DFT results

Compound  Symmetry  Theory  Result  measured
hexagonal NbSi2  -  r²SCAN  G 152 GPa; Young's modulus (Y) 357 GPa; Poisson ratio 0.18; ρ_calc 5.67 g/cm³; inverse volume compressibility 183 GPa; universal anisotropic index 0.05  shear modulus 153.2 GPa (single crystal, resonant ultrasound spectroscopy), Young's modulus 362.8 GPa, Poisson's ratio 0.18 (295 K, resonant ultrasound), density 5.7 g/cm³ (X-ray), bulk modulus 191.5 GPa (single crystal, resonant ultrasound spectroscopy)
ScHf4Ag2B8  P3m1  r²SCAN  G 124 GPa; Young's modulus (Y) 300 GPa  -
monoclinic BaLa5Bi6  C2/m  r2SCAN+rVV10  G 21.9 GPa; Young's modulus (Y) 56.9 GPa; Poisson ratio 0.30; ρ_calc 7.68 g/cm³; inverse volume compressibility 47.7 GPa; universal anisotropic index 2.8  -
LiCuMnGeO4  I-4  r2SCAN+U  G 31 GPa; Young's modulus (Y) 84 GPa  -
LaNdZr2O7  Imma  r²SCAN  G 92 GPa; Young's modulus (Y) 234 GPa  -
triclinic C10H10O5Pb  P-1  r2SCAN+rVV10  G 9.4 GPa; Young's modulus (Y) 23.9 GPa; Poisson ratio 0.28; ρ_calc 2.78 g/cm³; inverse volume compressibility 14.9 GPa; universal anisotropic index 2.2  -
orthorhombic ScCoGa4  Cmcm  r²SCAN  G 47 GPa; Young's modulus (Y) 124 GPa  -
trigonal BaSc2S3  P-3m1  r²SCAN  G 46.0 GPa; Young's modulus (Y) 116 GPa; Poisson ratio 0.26; ρ_calc 4.17 g/cm³; inverse volume compressibility 79.1 GPa; universal anisotropic index 1.1  -
monoclinic CrPSe3  C2/m  r2SCAN+rVV10  G 18 GPa; Young's modulus (Y) 46 GPa  -
NiTe3  P-3m1  r2SCAN+rVV10  G 23 GPa; Young's modulus (Y) 58 GPa  -
tetragonal Ba2Th3As3S2  I4/mmm  r2SCAN+rVV10  G 40 GPa; Young's modulus (Y) 102 GPa  -
orthorhombic CrAlGe  Fdd2  r²SCAN  G 68.6 GPa; Young's modulus (Y) 163 GPa; Poisson ratio 0.18; ρ_calc 5.70 g/cm³; inverse volume compressibility 84.7 GPa; universal anisotropic index 0.27  -
monoclinic Sr2PtGaN  P21/m  r²SCAN  G 16.9 GPa; Young's modulus (Y) 45.7 GPa; Poisson ratio 0.35; ρ_calc 6.63 g/cm³; inverse volume compressibility 46.0 GPa; universal anisotropic index 1.8  -
cubic GdAlO3  -  r²SCAN  G 153 GPa; Young's modulus (Y) 373 GPa; Poisson ratio 0.22; ρ_calc 7.58 g/cm³; inverse volume compressibility 222 GPa; universal anisotropic index 0.06  GdAlO3 (orthorhombic perovskite, Pnma): bulk modulus 191 GPa (single crystal, single-crystal XRD); GdAlO3 (perovskite, Pnma): shear modulus 120 GPa (isotropic aggregate), density 7.44 g/cm³ (from unit-cell volume)
tetragonal Mg14ZnIn  P4/mmm  r²SCAN  G 19.8 GPa; Young's modulus (Y) 51.3 GPa; Poisson ratio 0.30; ρ_calc 2.47 g/cm³; inverse volume compressibility 41.7 GPa; universal anisotropic index 0.96  -
monoclinic Sc6As2S  C2/m  r²SCAN  G 52.1 GPa; Young's modulus (Y) 129 GPa; Poisson ratio 0.24; ρ_calc 4.10 g/cm³; inverse volume compressibility 81.0 GPa; universal anisotropic index 0.90  -
wurtz-stannite Cu2CdSiS4  -  r2SCAN+rVV10  G 30 GPa; Young's modulus (Y) 81 GPa  -
hexagonal V6Ge2P  P-62m  r²SCAN  G 83.2 GPa; Young's modulus (Y) 203 GPa; Poisson ratio 0.22; ρ_calc 6.51 g/cm³; inverse volume compressibility 122 GPa; universal anisotropic index 0.18  -
monoclinic Pd5Bi2Sb2  C2/m  r²SCAN  G 16.2 GPa; Young's modulus (Y) 45.6 GPa; Poisson ratio 0.41; ρ_calc 11.1 g/cm³; inverse volume compressibility 80.8 GPa; universal anisotropic index 1.7  -
monoclinic Hg8Cd3PtTe8S4  Cm  r2SCAN+rVV10  G 13 GPa; Young's modulus (Y) 36 GPa  -
Sr2MnO3Cl  P4/nmm  r2SCAN+U  G 44.3 GPa; Young's modulus (Y) 109 GPa; Poisson ratio 0.23; ρ_calc 4.72 g/cm³; inverse volume compressibility 60.5 GPa; universal anisotropic index 1.1  -
orthorhombic Ba4AuN  Cmcm  r²SCAN  G 6.6 GPa; Young's modulus (Y) 17.2 GPa; Poisson ratio 0.31; ρ_calc 5.00 g/cm³; inverse volume compressibility 14.5 GPa; universal anisotropic index 0.44  -
tetragonal LaRu2Si2  I4/mmm  r²SCAN  G 79.3 GPa; Young's modulus (Y) 197 GPa; Poisson ratio 0.24; ρ_calc 7.38 g/cm³; inverse volume compressibility 119 GPa; universal anisotropic index 0.44  -
triclinic TmWO4Cl  P-1  r²SCAN  G 28.0 GPa; Young's modulus (Y) 74.5 GPa; Poisson ratio 0.33; ρ_calc 6.36 g/cm³; inverse volume compressibility 70.0 GPa; universal anisotropic index 2.0  -
orthorhombic ScZr2Cu3Al3  Amm2  r²SCAN  G 69.8 GPa; Young's modulus (Y) 176 GPa; Poisson ratio 0.26; ρ_calc 5.58 g/cm³; inverse volume compressibility 123 GPa; universal anisotropic index 0.78  -
tetragonal Gd2InGe2  P4/mbm  r²SCAN  G 37.4 GPa; Young's modulus (Y) 95.1 GPa; Poisson ratio 0.27; ρ_calc 8.18 g/cm³; inverse volume compressibility 68.3 GPa; universal anisotropic index 0.75  -
trigonal HfNb2C3  P-3m1  r²SCAN  G 212 GPa; Young's modulus (Y) 511 GPa; Poisson ratio 0.21; ρ_calc 9.52 g/cm³; inverse volume compressibility 289 GPa; universal anisotropic index 0.10  -
tetragonal Be5Sb2SiTe4  P-4m2  r2SCAN+rVV10  G 43 GPa; Young's modulus (Y) 105 GPa  -
monoclinic Zn3In2Te6  C2  r2SCAN+rVV10  G 20 GPa; Young's modulus (Y) 51 GPa  -
triclinic TiV2Te6  P-1  r2SCAN+rVV10  G 15.3 GPa; Young's modulus (Y) 39.4 GPa; Poisson ratio 0.28; ρ_calc 6.23 g/cm³; inverse volume compressibility 27.3 GPa; universal anisotropic index 1.5  -
tetragonal TiHg  P4/mmm  r²SCAN  G 52.3 GPa; Young's modulus (Y) 136 GPa; Poisson ratio 0.30; ρ_calc 11.1 g/cm³; inverse volume compressibility 113 GPa; universal anisotropic index 1.1  -
Yb(CH3ON)2(HCO2)3  C2  r²SCAN  G 16.3 GPa; Young's modulus (Y) 43.1 GPa; Poisson ratio 0.32; ρ_calc 2.73 g/cm³; inverse volume compressibility 38.4 GPa; universal anisotropic index 0.61  -